First ionisation energy
- nickel: 7.64 eV
- zinc: 9.39 eV
- sulfur: 10.36 eV
- bismuth: 7.29 eV